Calculated properties

r²SCAN run on Ag₂S₄SnSr (space group I222) finished: bandgap (r2SCAN, SOC not included) = 0.57 eV
r²SCAN run on Al₅LaPtRh (space group Imm2) finished: average volume per atom = 19 Å³/atom
r²SCAN run on spinel Sn3N4 (space group Fd-3m) finished: incompressibility = 187 GPa; vs experimental value: bulk modulus 158 GPa (powder, high-pressure X-ray diffraction in argon)
r²SCAN run on Ti4Ir5Cu (space group P4/mmm) finished: Ti-3d N(EF) per eV per Ti atom = 0.75, Ir-5d N(EF) per eV per Ir atom = 0.61, Cu-3d N(EF) per eV per Cu atom = 0.059